DFT results

AgSnCl3 [R-3]; PBEsol; volume: 26.4 Å³ per atom
CaMgSeS [#38]; HSE06; volume: 24.0 Å³ per atom
Sr$_{5}$Mg$_{4}$ [#12]; r2SCAN; volume: 41.9 Å³ per atom
Ac3BiSc2S6 [Cmc21]; r2SCAN+rVV10; volume: 26.6 Å³ per atom
Ce$_{2}$BiON [#119]; r2SCAN; volume: 21.3 Å³ per atom
Cs2KPb3Po(CO3)2F3 [P3m1]; r2SCAN; volume: 21.2 Å³ per atom
MgAl$_{3}$NOF$_{12}$ [#8]; HSE06+D3; volume: 13.1 Å³ per atom
LiInTe$_{2}$ (lithium indium telluride) [#164], under 4 GPa pressure; PBE0+SOC; volume: 24.6 Å³ per atom
ZnVO$_{3}$F [#11]; r2SCAN; volume: 10.9 Å³ per atom
LaSc$_{2}$Pd$_{4}$Al [#166]; r2SCAN; volume: 19.4 Å³ per atom
Na$_{2}$Pd$_{3}$Pt$_{3}$GeSi$_{3}$ [#6]; r2SCAN; volume: 16.8 Å³ per atom
W$_{5}$N$_{6}$ [#193], spin-restricted; r2SCAN; volume: 10.5 Å³ per atom
cyanospinel potassium tetracyanozincate; r2SCAN; volume: 22.2 Å³ per atom [lab value: volume 22.41 Å³/atom (diffraction)]
Mn$_{2}$Ga [#139]; r2SCAN; volume: 14.5 Å³ per atom
HfCrSi$_{2}$C$_{4}$ [#156]; r2SCAN+rVV10; volume: 11.9 Å³ per atom
RbSrRhF$_{6}$ [#149]; r2SCAN; volume: 17.3 Å³ per atom
Y6InGa2P3 [C2/m]; PBEsol; volume: 24.0 Å³ per atom
HfSSe [#11]; rVV10; volume: 24.4 Å³ per atom
K4YNp3S8 [R-3m]; r2SCAN+rVV10; volume: 26.6 Å³ per atom
Sr0.65Ba0.35WO4 [I41/a], random alloy; r2SCAN; volume: 15.4 Å³ per atom
BaSbS$_{2}$F [#2]; r2SCAN+rVV10; volume: 25.0 Å³ per atom
ordered PtSi$_{0.75}$Ge$_{0.25}$ [#160]; MS-PBEl; volume: 15.0 Å³ per atom
YGaTiO5 [Pbam]; r2SCAN; volume: 11.3 Å³ per atom
half-Heusler TaRuSb; r2SCAN+rVV10; volume: 19.3 Å³ per atom